The first ionization energy of La is 538 kJ/mol. The element Ce has a first ionization energy of 534 kJ/mol. The element Pr has a first ionization energy of 528 kJ/mol. The measured first ionization energy of Nd is 533 kJ/mol. The measured first ionization energy of Pm is 539 kJ/mol. What is the first ionization energy of Sm? It is 545 kJ/mol. Eu's first ionization energy is 547 kJ/mol. Tables give the first ionization energy of Gd as 593 kJ/mol. Tables give the first ionization energy of Tb as 566 kJ/mol. Tables give the first ionization energy of Dy as 573 kJ/mol.